Computed values

When Hg2Ta2O7 [Fd-3m] is calculated with a learned potential, harmonic, on a structure that the potential relaxed and DFT didn't, the ω_upper/ω_lower of the lowest phonon gap (MLIP, 1 if none) is 1.01, the E_ZP (ML potential) is 57.5 meV atom⁻¹ and the vibrational entropy at 298 K from a machine-learning potential is 286 J/(mol K). We ran DFT (PBEsol) on Hf3TaC4 [Pm-3m] and found that its direction-averaged CLTE at 300 K is 5.538 ppm/°C, its heat-capacity-weighted average of the mode Grüneisen parameters at 300 K is 1.763, its heat capacity at 300 K under constant pressure is 151.52 J/(mol K) and its absolute entropy at 298.15 K is 158.64 J/(mol K). We ran PBEsol, quasi-harmonic to first order, at constant pressure on Ti2CP [P6_3/mmc] and found that its isobaric heat capacity C_p at 300 K (PBEsol) is 80.4 J/(mol K). When antiperovskite Sc3AlC [Pm-3m] is calculated with DFT (PBEsol), the lowest ω_opt(Γ) (< 0 if imaginary) is 186.2 cm⁻¹, the direction-averaged CLTE at 300 K is 7.330 ppm/°C, the heat-capacity-weighted average of the mode Grüneisen parameters at 300 K is 1.169, the heat capacity at 300 K under constant pressure is 108.50 J/(mol K) and the absolute entropy at 298.15 K is 116.60 J/(mol K). When BaAlGeH [P3m1] is calculated with PET-OMAD-S (machine-learned potential), the lowest ω_opt(Γ) (< 0 if imaginary) is 103.5 cm⁻¹, the direction-averaged CLTE at 300 K is 15.46 ppm/°C, the linear thermal expansion coefficient perpendicular to the c axis at 300 K is 8.979 ppm/°C, the linear thermal expansion coefficient parallel to the c axis at 300 K is 28.41 ppm/°C, the heat-capacity-weighted average of the mode Grüneisen parameters at 300 K is 1.349 and the heat capacity at 300 K under constant pressure is 77.60 J/(mol K). We ran a learned potential, harmonic, on a structure that the potential relaxed and DFT didn't on Ca3SbH(BH4)2 [P2_1] and found that its ω_upper/ω_lower of the lowest phonon gap (MLIP, 1 if none) is 1.06, its E_ZP (ML potential) is 164.4 meV atom⁻¹ and its vibrational entropy at 298 K from a machine-learning potential is 234 J/(mol K). We ran PET-OMAD-S (machine-learned potential) on wurtzite AlSb [P6_3mc] and found that its lowest ω_opt(Γ) (< 0 if imaginary) is 47.70 cm⁻¹, its direction-averaged CLTE at 300 K is 0.906 ppm/°C, its linear thermal expansion coefficient perpendicular to the c axis at 300 K is 1.423 ppm/°C, its linear thermal expansion coefficient parallel to the c axis at 300 K is -0.126 ppm/°C, its heat-capacity-weighted average of the mode Grüneisen parameters at 300 K is 0.110 and its heat capacity at 300 K under constant pressure is 45.62 J/(mol K). In the lab, Al0.5Sb0.5 (alloy, F-43m) shows a heat capacity of 23.16 J/(mol K) (298 K, handbook value). In the lab, AlSb (F-43m) shows a Grüneisen parameter of 0.6 (high-temperature value, thermal expansion). In the lab, AlSb (cubic, F-43m) shows a linear thermal expansion coefficient of 4 10⁻⁶/K. In the lab, AlSb (zincblende, F-43m) shows a linear thermal expansion coefficient of 3.8 10⁻⁶/K and a linear thermal expansion coefficient of 3.7 10⁻⁶/K (300 K). When MgSi(OH)6 [R3] is calculated with r²SCAN+D3, harmonic, the ratio of upper to lower edge energy of the lowest-energy phonon gap with the r2SCAN meta-GGA (taken as 1 if gapless) is 1.04, the zero-point energy (r2SCAN) is 187.2 meV atom⁻¹, the vibrational entropy S_vib at 298 K (r2SCAN) is 137 J/(mol K) and the r2SCAN harmonic phonon heat capacity at 298 K is 172 J/(mol K). When CsCl-type NiAl is calculated with DFT-LDA, the direction-averaged CLTE at 300 K is 11.48 ppm/°C, the heat-capacity-weighted average of the mode Grüneisen parameters at 300 K is 1.969, the heat capacity at 300 K under constant pressure is 45.66 J/(mol K) and the absolute entropy at 298.15 K is 50.54 J/(mol K). In the lab, it shows a linear thermal expansion coefficient of 15.1 10⁻⁶/K (B2 (CsCl type)), a heat capacity of 45.9 J/(mol K) (300 K) and a standard entropy of 12.93 cal/(mol K) (CsCl type, 298 K). We ran PBEsol, harmonic, at constant volume on RbCu2Si [R-3m] and found that its vibrational heat capacity at 298 K from PBEsol harmonic phonon calculations is 93.2 J/(mol K). We ran PET-OMat, quasi-harmonic to first order, at constant pressure, on a structure that the potential relaxed and DFT didn't on PaNi2 [Fd-3m] and found that its constant-pressure heat capacity at 300 K from a machine-learning potential is 74.4 J/(mol K). We ran r²SCAN, harmonic, at constant volume on Ta3AsTe3 [P63/m] (element: Te) and found that its r2SCAN harmonic phonon heat capacity at 298 K is 167.3 J/(mol K).